Calculated properties

Crystal; Space group; System; Theory; Remark; Result; experiment
Ti₂Se; P6₃/mmc, #194; biaxial ε∥ = -3.6%, (0001) plane; HSE06; -; atomic volume 16.3 A^3/atom; unstrained Ti2Se (Pnnm): volume 16.46 Å³/atom (diffraction)
Rh₅Pt₄; I4/mmm, #139; -; r2SCAN; -; DOS at the Fermi level 1.60 per eV per atom; -
AgHg₂GaTe₄; I4̄2m, #121; -; r²SCAN+rVV10; -; calculated Eg^dir 0.15 eV; -
C₁₃H₁₀BrNO; P2₁, #4; -; r²SCAN+rVV10; -; "H–O nearest-neighbor distance 1.01 Å; C–H nearest-neighbor distance 1.08 Å; C–N nearest-neighbor distance 1.30 Å; C–O nearest-neighbor distance 1.34 Å; C–C nearest-neighbor distance 1.38 Å; C–Br nearest-neighbor distance 1.91 Å"; -
Sr₂CuO₂F₂; I4/mmm, #139; -; HSE06; -; calculated Eg^dir 3.25 eV; -
Mn₃Cr₉S₁₆; R3m, #160; -; r2SCAN; -; "Cr–S nearest-neighbor distance 2.33 Å; Mn–S nearest-neighbor distance 2.36 Å"; -
ZrS₂I₂; P1̄, #2; -; r²SCAN+rVV10 shifted to the HSE06 gap; -; "n∞ 2.43; electronic part of the relative permittivity (εel) 5.91; index of refraction at 589 nm 2.74; long-wavelength Δn 0.087; Δn(589 nm) 0.211; direct absorption edge (α = 1 μm⁻¹) 2.11 eV"; -
Sc₂MgSn₃; C2/c, #15; -; r2SCAN; -; ρλ figure of merit along the worst transport axis 31.9 ×10⁻¹⁶ Ω m²; -
MgLa₂SiSe₆; R3̄, #148; -; LDA; -; direction-averaged hole mass mh (harmonic mean) 0.444 mₑ; -
2D heterostructure WTe₂/WS₂; -; -; r²SCAN+rVV10 with HSE06 band edges; this method failed a lab check: barrier for holes; valence band offset Ev(WS₂) − Ev(WTe₂) -1.092 eV; -
Ta₂TiW₃; Cmmm, #65; -; HSE06; -; near-Fermi-level density of states (DOS, window half-width ≈ 0.2 eV) 0.826 states/eV per atom; -
Sr₃AlHO₄; I4/mcm, #140; -; r2SCAN; -; "Bader volume averaged over Sr sites 16.4 Å^3; Bader volume averaged over Al sites 3.5 Å^3; Bader volume averaged over O sites 15.9 Å^3; Bader volume averaged over H sites 10.7 Å^3"; -
kesterite Ag₂ZnSiS₄; -; -; PBEsol; -; "lowest zone-center optical phonon frequency (negative if imaginary) 32.30 cm⁻¹; mean electronic dielectric constant ε∞ 6.936; directionally averaged lattice thermal conductivity κL at room temperature 0.984 W/m-K; lattice contribution to the thermal conductivity normal to the c axis at room temperature 1.038 W/m-K; κL along the c axis at room temperature 0.875 W/m-K; directionally averaged lattice thermal conductivity at room temperature without isotope scattering 0.987 W/m-K"; -
LaVO₄; I4₁/a, #88; temperature: 300 K; r2SCAN; -; "lattice thermal conductivity along the a axis 5.4 W/m-K; κL along b 5.4 W/m-K; κL along c 4.1 W/m-K"; -
Rh2O3(II)-type Ga₂O₃; -; -; r2SCAN; -; "mh* (∥ c) 2.8 mₑ; hole effective mass along b 3.4 mₑ; mh* along a 4.5 mₑ"; -
C₆H₁₃CdNO₉; P2₁, #4; -; r²SCAN+rVV10; -; "number of 2p electrons per carbon atom in filled states 2.3; occupied C 2p band centre relative to the VBM -5.11 eV; number of 2p electrons per oxygen atom in filled states 4.8; occupied O 2p band centre relative to the VBM -3.19 eV"; -